Calculated properties

[r2SCAN shifted to the HSE06 gap] BaCuTeO6 (space group P312): calculated absorption onset relative to the band gap = 0.12 eV, absorption threshold for vertical transitions at α = 10 μm⁻¹ = 1.77 eV, direct-transition absorption coefficient α(589 nm) = 0.030 per μm, limiting efficiency of a 0.5-micrometre-thick solar cell based on the direct absorption spectrum = 22.0 %
[MACE-MPA-0 (machine-learned potential)] Mg4Te3O (space group P-43m): lowest optical phonon frequency at Γ (imaginary shown as negative) = 44.12 cm-1
[r2SCAN+U+rVV10] BaPb2MnBr8 (space group P2/m): main component Vzz of the EFG tensor at Mn = 1.64 ×10²¹ V/m², ηQ(Mn) = 0.17, magnitude of CQ(Mn) = 13.1 MHz, maximum manganese nuclear quadrupole resonance (NQR) frequency = 3.89 MHz
[r²SCAN] monoclinic Co4Al13 (space group C2/m): average volume per atom = 14.0 Å³ per atom; vs experiment: Co4Al13 (Pmn21): volume 14.27 Å³/atom (diffraction)
[r²SCAN] Re3S4Cl (space group P21/c): hole mass along the a-axis = 3.0 m_e, mh* (∥ b) = 12 m_e, effective mass of holes along c* = 16 m_e
[r2SCAN+U+rVV10 with independent particles and r2SCAN+U+rVV10's gap] CdCl2-type NiI2, r2SCAN+U+rVV10 relaxed structure (remark: at long wavelengths): optical index n = 2.52, linear birefringence = 0.107
[r2SCAN with HSE06 band edges] gahnite (ZnAl2O4), O_i center: number of unpaired electrons in the +1 charge state = 1, number of unpaired electrons in the 0 charge state = 0.00, number of unpaired electrons in the -1 charge state = 1, number of unpaired electrons in the -2 charge state = 0.00
[r2SCAN+rVV10] CoVSe4 (space group Cm): Co 3d PDOS per atom integrated over occupied states = 7.7, centre of gravity of the occupied Co 3d states with respect to the Fermi energy = -2.25 eV, V 3d PDOS per atom integrated over occupied states = 3.8, centre of gravity of the occupied V 3d states with respect to the Fermi energy = -2.68 eV, Se 4p PDOS per atom integrated over occupied states = 4.3, centre of gravity of the occupied Se 4p states with respect to the Fermi energy = -3.59 eV
[r²SCAN] Ca2Pd6Ge (space group R-3m): ħω_p (intraband, unscreened) = 3.63 eV, smallest principal Drude plasma energy ħω_p = 3.46 eV, lowest-energy plasmon = 8.70 eV, −ε′/ε″ (633 nm) = 0.08, opaque-surface solar absorptance α_sol = 44 %, luminous transmittance of a 10 nm thick film = 24 %
[r2SCAN+U] CoPO4 (space group Pca2_1): average volume per atom = 15.2 Å³ per atom
[r2SCAN with HSE06 band edges] chalcopyrite ZnSiAs2 (space group I-42d), As on Si's site: zero-phonon line for hole capture in charge state 0 = 1.00 eV, lattice relaxation energy for hole capture by the 0 charge state = 0.13 eV, average phonon energy ⟨ħω⟩ for hole trapping at a defect of charge 0 = 29 meV, S (Huang–Rhys, lower bound) for h⁺ capture at q = 0 = 4.6, classical energy barrier for hole capture by multiphonon emission at charge 0 = 1.41 eV, luminescence band maximum for radiative capture of a hole by the defect with charge 0 = 0.87 eV
[HSE06 with r2SCAN's spin-orbit shift] ZrS2/PtSSe bilayer: calculated band gap Eg of PtSSe = 2.11 eV, calculated band gap Eg of ZrS2 = 1.98 eV